DFT results

Experimentally, RhSn (P213) has a volume of 16.90 Å³/atom (diffraction). r2SCAN gives RhSn (P6/mmm) a V/N of 19.4 Å³/atom.

PET-OMAD-S (machine-learned potential) predicts that Ag₂HgGeS₄ (I-42m) (under biaxial strain of -3% in the (001) plane) has a V/N of 22.0 Å³/atom.

r2SCAN+rVV10 predicts that Sr₂AgN (R-3m) has a V/N of 24.5 Å³/atom.

r2SCAN gives ScMg2Ga (P4/mmm) a V/N of 19.9 Å³/atom.

PBEsol predicts that LiSrHfNbO₆ (F-43m) has a V/N of 13.0 Å³/atom.

r2SCAN gives ordered Sc₀.₂₅In₀.₂₅Al₀.₅N (R-3m) (under biaxial strain of -2.4% in the (0001) plane) a V/N of 9.7 Å³/atom.

r2SCAN+rVV10 gives ScSb₃Se₆ (R-3m) (under biaxial strain of +0.5% in the (0001) plane) a V/N of 26.7 Å³/atom.

r2SCAN+rVV10 predicts that AgGe3Te4 (Pm) has a V/N of 25.7 Å³/atom.

r2SCAN+rVV10 gives NiSc3I3 (P21/m) a V/N of 27.7 Å³/atom.

r2SCAN gives CuMoO3F2 (P21/m) a V/N of 12.7 Å³/atom.

HSE06 gives CsGeBiI₆ (P312) a V/N of 51.9 Å³/atom.

EAM (force field) predicts that Ti₂TaW₅ (P4₂/mmc) has a V/N of 16.5 Å³/atom.

r2SCAN+SOC gives Au₃PtGa₄ (P4/mmm) a V/N of 16.5 Å³/atom.

r2SCAN+U gives MgTiSn(PO₄)₃ (R3c) a V/N of 12.5 Å³/atom.

HSE06 predicts that ordered LiMg₀.₅Zn₀.₅As (P-4m2) has a V/N of 18.5 Å³/atom.

PBEsol predicts that ZrNb₃Mn₄Sb₄ (P-43m) has a V/N of 18.2 Å³/atom.

MS-B86bl predicts that NiCu3 (I4/mmm) has a V/N of 11.1 Å³/atom.

As measured, HfN (Fm-3m) has a volume of 11.53 Å³/atom (diffraction). PET-OMat-S (machine-learned potential) gives δ-hafnium nitride a V/N of 11.6 Å³/atom.

vdW-DF-cx gives CaCdO₂ (R-3m) a V/N of 13.3 Å³/atom.

r2SCAN predicts that V₁₂FeSi₃ (Pmmm) has a V/N of 12.7 Å³/atom.

HSE06 gives Mg₂Sc₂Sn₂O₉ (P3c1) a V/N of 11.3 Å³/atom.

r2SCAN gives LaRuAsN (P4/nmm) a V/N of 17.3 Å³/atom.

PBEsol gives MnAg₂AuS₄ (I-42m) (under biaxial strain of +0.5% in the (001) plane) a V/N of 20.5 Å³/atom.

Measurements on C14H10O2N2Br2 (P-1) find a volume of 11.59 Å³/atom (297 K, diffraction). r2SCAN+rVV10 gives C14H10O2N2Br2 (P-1) a V/N of 10.8 Å³/atom.

r2SCAN gives AgSn₂Te₃ (Immm) (uniaxial strain ∥ [010]: +3%) a V/N of 29.7 Å³/atom.

HSE06 gives V10InGa (C2/m) (-2% biaxial strain in the (100) plane) a V/N of 13.5 Å³/atom.

r2SCAN gives FeRhIrZn (F-43m) a V/N of 13.3 Å³/atom.

Experimentally, unstrained Ba2UP2O10 (C2/m) has a volume of 15.35 Å³/atom (293 K, diffraction). PBEsol predicts that Ba₂UP₂O₁₀ (C2/m) (under biaxial strain of +2.25% in the (100) plane) has a V/N of 15.9 Å³/atom.

PBEsol predicts that Ge2STe (Cm) (+0.5% biaxial strain in the (001) plane) has a V/N of 22.9 Å³/atom.

PBEsol gives MnPdN₂ (I-42d) (uniaxial strain ∥ [100]: -3.6%) a V/N of 10.8 Å³/atom.

HSE06 predicts that Hg₂PoTe (P4/mmm) (uniaxial strain ∥ [110]: +3%) has a V/N of 29.7 Å³/atom.

LDA gives La₂Cr₂CSi₂ (I4/mmm) (P = 4 GPa) a V/N of 16.3 Å³/atom.